Computed values

r2SCAN shifted to the HSE06 gap predicts that hexagonal LuScO$_3$ (space group #194) has a direct absorption onset at α = 1 μm⁻¹ of 5.72 eV, a calculated E$_{onset}$ − E$_g$ of 0.93 eV, a direct absorption onset at α = 10 μm⁻¹ of 6.86 eV, a direct contribution to the absorption coefficient at 589 nm of 0.00 per μm and a limiting efficiency of a 0.5-micrometre-thick solar cell based on the direct absorption spectrum of 0.0 %.
r2SCAN predicts that tetragonal Ca$_5$In$_4$Ga (space group #123) has a reflectance at 450 nm of 57 %, a reflectance at 550 nm of 59 %, a reflectance at 633 nm of 70 % and a reflectance at 650 nm of 70 %.
r2SCAN+rVV10 predicts that monoclinic CsRb$_4$P$_4$ (space group #12) has a conduction-band effective mass at 3° from the c axis of 0.37 mₑ, an electron mass parallel to the b-axis of 2.0 mₑ and an electron effective mass at 3° from the normal to the bc plane of 3.6 mₑ.
r2SCAN predicts that hexagonal Nb$_5$Ga$_4$ (space group #193) has a hyperbolic bandwidth of 0.00 eV and an absorptive part ε$_2$ of the interband dielectric function averaged from 800 to 2500 nm of 42.
PET-OMat-S (machine-learned potential) predicts that the cubic Sn(110) surface (space group #205) (film 6.4 angstroms in thickness) (remark: doubtful: the cells may differ in a second way, such as a distortion that only some of them made, so their differences needn't come from the stated change) has a γ$_{surf}$ of 0.2 J/m^2. Experimentally, Sn (I41/amd) has a mean surface energy of 0.68 J/m² (solid at melting point).
LDA predicts that the orthorhombic LaPd$_3$Pt$_2$(041) surface (space group #65) has a work function φ of 4.5 eV.
MACE-MPA-0 (machine-learned potential) predicts that monoclinic FeNbO4 (space group P2/c) (-2% biaxial strain in the (001) plane) has a V/N of 11 Å3/atom. In the lab, unstrained FeNbO4 (P2/c) shows a volume of 10.82 Å³/atom (diffraction).
r2SCAN predicts that tetragonal La$_5$Co$_2$Ga (space group #140) has a max. atomic-sphere spin moment m$_s$ of 1.13 μB and an E(best non-AM order) − E(best AM order) of -19 meV per magnetic atom.
r2SCAN gives cubic NiSb$_2$ (space group #225) a ρ of 7.783 g/cm³, an average nearest-neighbor distance of 2.756 Å, an a of 6.365 Å and an average distance from the Ni site to its 8 nearest neighbors of 2.756 Å. Experimentally, NiSb2 (nisbite, Pnnm) has a density of 8 g/cm³ (calculated from X-ray cell).
r2SCAN predicts that L12 LaPd$_3$ (remark: metallic, and in good metals electrons carry most of the heat) has a Wiedemann–Franz estimate of κ$_e$ at T = 300 K of 93 W m⁻¹ K⁻¹, a B/G of 2.53, a speed of sound (longitudinal) of 4.20 km/s, a transverse speed of sound of 2.14 km/s, an average sound speed v$_{avg}$ of 2.40 km/s, a characteristic Debye temperature Θ of 269 K and a lower limit of lattice thermal conductivity of 0.67 W m⁻¹ K⁻¹.
PBEsol gives orthorhombic KNaS (space group #62) (at the lattice parameters of KCuS) a lowest q = 0 optical phonon frequency ν$_{opt}$ (minus sign if imaginary) of -130.4 cm⁻¹.
r2SCAN gives a thin (100)-oriented layer of SrMnRhGe$_2$ (about 8 Å thick, with iron in place of the outermost manganese) (remark: doubtful) a work function φ of 3.8 eV.
r2SCAN+rVV10 predicts that monoclinic UY<sub>2</sub>Rb<sub>3</sub>Te<sub>6</sub> (space group C2/m, No. 12) has a total magnetic moment per atom of 0.2 μ_B/atom.
r2SCAN predicts that monoclinic Ti$_2$PdZn$_8$ (space group #12) has a d ln M/d ln V of 1.57 and a B of 112 GPa.
LDA (VWN) gives cubic RuAu$_7$ (space group #225) (at the lattice parameters of RuIr$_7$) a calculated band gap of 0.0 eV.
vdW-DF2 predicts that ilmenite NiTiO$_3$ (space group #148) has a Ni spin moment of 1.52 μB. When it is measured, the ordered moment is 2.25 μB (powder, for Ni, neutron diffraction).
r2SCAN+rVV10 predicts that I41/amd YSi2(001) on Cmcm Sr3Sn2O7(100) (remark: this method failed a lab check: work of separation) has a work of interfacial separation of 0.791 J/m^2.
r2SCAN gives tetragonal FePd$_2$Pt (space group #123) (remark: metallic, and in good metals electrons carry most of the heat) a B/G of 2.77, a speed of sound (longitudinal) of 4.79 km/s, a transverse speed of sound of 2.37 km/s, an average sound speed v$_{avg}$ of 2.66 km/s, a characteristic Debye temperature Θ of 325 K and a lower limit of lattice thermal conductivity of 0.89 W m⁻¹ K⁻¹.
r2SCAN predicts that monoclinic NiPtAu$_2$Ag$_4$ (space group #6) (periodic 1/1 multilayer) has an electronic DOS in a window of about ±0.4 eV centered on the Fermi energy of 0.525 states/eV per atom.
r2SCAN+U gives the rhombohedral MgMnGa$_2$O$_6$(10$\bar{1}$7) surface (space group #146) (O termination above Mg (out of MgGa), O and Mn, from the bulk band edges) a surface ionization energy of 7.3 eV.
r2SCAN predicts that hexagonal La$_3$RhGa$_3$Ge$_2$ (space group #189) has a Ga 4s orbital occupancy per atom of 1.1, an occupied Ga 4s band centre relative to E$_F$ of -6.41 eV, a Ga 4p orbital occupancy per atom of 2.0, an occupied Ga 4p band centre relative to E$_F$ of -2.95 eV, a Ge 4s orbital occupancy per atom of 1.3 and an occupied Ge 4s band centre relative to E$_F$ of -8.30 eV.
optB88-vdW predicts that a 2D sheet of rhombohedral PtSSe (space group #166) (layer count 2) has an energy of cleavage of 0.6 J/m^2.
r2SCAN gives rhombohedral CaY$_2$Pt$_9$ (space group #166) a calcium electric field gradient (V$_{zz}$) of 3.80 ×10²¹ V/m², an EFG asymmetry parameter η at the Ca site of 0.00, a Ca NQCC (absolute value) of 3.75 MHz, a maximum calcium nuclear quadrupole resonance (NQR) frequency of 0.804 MHz, an yttrium electric field gradient (V$_{zz}$) of 2.15 ×10²¹ V/m² and an EFG asymmetry parameter η at the Y site of 0.00.
r2SCAN+rVV10 gives rhombohedral KSmS$_2$ (space group #166) (remark: without LO-TO splitting) a highest-frequency Γ mode without LO–TO splitting of 270 cm⁻¹.